Experimental results

Researchers measured AgIn2 (I4/mcm, 12 atoms per cell, X-ray diffraction) and found that its unit cell volume is 266.1 Å³, or 22.17 Å³ per atom.
Researchers measured GdCu (Pm-3m, 2 atoms per cell) and found that its unit cell volume is 42.95 Å³, or 21.47 Å³ per atom.
Researchers measured Rb3Sb2Au3 (R-3m, hexagonal axes, Z = 3, cell listed by Materials Cloud) and found that its unit cell volume is 779.8 Å³, or 32.49 Å³ per atom.
Researchers measured Bi2Te3 (rhombohedral, R-3m, hexagonal axes, 15 atoms per cell, X-ray powder diffraction) and found that its unit cell volume is 506.8 Å³, or 33.79 Å³ per atom.
When PuAl2 (MgCu2 type, Fd-3m, Z = 8) is measured, the unit cell volume is 477.3 Å³, or 19.89 Å³ per atom.
When Zr4Ir2N (Fd-3m, Z = 16, powder, X-ray diffraction) is measured, the unit cell volume is 1884 Å³, or 16.82 Å³ per atom.
Researchers measured Co (α, fcc, Fm-3m, 4 atoms per cell, above 422 C) and found that its unit cell volume is 44.54 Å³, or 11.13 Å³ per atom.
Researchers measured MgB2 (P6/mmm, 3 atoms per cell) and found that its unit cell volume is 28.92 Å³, or 9.64 Å³ per atom.
When Ca3Fe2Si3O12 (andradite garnet, Ia-3d, 160 atoms per cell, 100 K) is measured, the unit cell volume is 1750 Å³, or 10.94 Å³ per atom.
When KH3C4O4 (Pbcm, Z = 4, 15 K, diffraction) is measured, the unit cell volume is 552.9 Å³, or 11.52 Å³ per atom.
When Ba2TiSi2O8 (fresnoite, P4bm, 26 atoms per cell, single crystal, X-ray diffraction) is measured, the unit cell volume is 378.2 Å³, or 14.55 Å³ per atom.
When ZnAg (Pm-3m, Z = 1, diffraction) is measured, the unit cell volume is 31.43 Å³, or 15.72 Å³ per atom.